In the laboratory, BN (hexagonal (h-BN), P63/mmc, 4 atoms per cell) shows a unit-cell volume of 36.2 Å³.
According to lab measurements, Cr23C6 (Cr23C6 type, Fm-3m, 116 atoms per cell) has a unit-cell volume of 1210 Å³.
According to lab measurements, Sr2Sn (Pnma, 12 atoms per cell, diffraction) has a unit-cell volume of 455.3 Å³.
In the laboratory, Ba2MnReO6 (ordered perovskite, Fm-3m, Z = 4, neutron powder diffraction) shows a unit-cell volume of 544.5 Å³.
In the laboratory, CsCdBr3 (P63/mmc, 10 atoms per cell) shows a unit-cell volume of 343.7 Å³.
According to lab measurements, SnPbO3 (Fd-3m, 80 atoms per cell, diffraction) has a unit-cell volume of 1231 Å³.
According to lab measurements, MgNd (CsCl type, Pm-3m, 2 atoms per cell, 298 K) has a unit-cell volume of 57.83 Å³.
According to lab measurements, SrPd2 (Cu2Mg type (C15), Fd-3m, 24 atoms per cell, X-ray diffraction) has a unit-cell volume of 474.6 Å³.
According to lab measurements, Tl2Ba2Ca3Cu4O12 (I4/mmm, 46 atoms per cell) has a unit-cell volume of 629 Å³.
According to lab measurements, USiO4 (coffinite, I41/amd, Z = 4) has a unit-cell volume of 305.1 Å³.
In the laboratory, Mn3RhSi (P213, 20 atoms per cell) shows a unit-cell volume of 268.3 Å³.
In the laboratory, Th2Zn17 (Th2Zn17 type, R-3m, hexagonal axes, Z = 3) shows a unit-cell volume of 932.1 Å³.